formula & space group & system & lab value & theory & volume [Å³/atom] \\
\hline
BaYSe2 & R3m, no. 160 & - & - & r2SCAN+rVV10 & 28.8 \\
C6H13ClN2 & Cmc21, no. 36 & at 2 GPa & C6H13ClN2 (Cmc21) at ambient pressure: volume = 8.63 Å³/atom (295 K, diffraction) & r2SCAN+D4 & 7.2 \\
LiSr2AgO4 & P4/mmm, no. 123 & -3% [001] uniaxial strain & - & r2SCAN+rVV10 & 13.4 \\
SnGeBi2Te5 & R3m & +0.8% uniaxial strain along [1-100] & - & rVV10 & 34.8 \\
SC16 GaAs & - & -4.5% [111] uniaxial strain & unstrained GaAs (F-43m): volume = 22.59 Å³/atom (diffraction) & rSCAN & 20.7 \\
TlRa2LaCu2O7 & Pmm2, no. 25 & - & - & r2SCAN+U & 15.7 \\
BaSrSi & F-43m, no. 216 & - & - & DFT-PBEsol & 38.4 \\
Ti2Fe2Rh2GaAl & P-4m2, no. 115 & - & - & DFT-PBEsol & 12.8 \\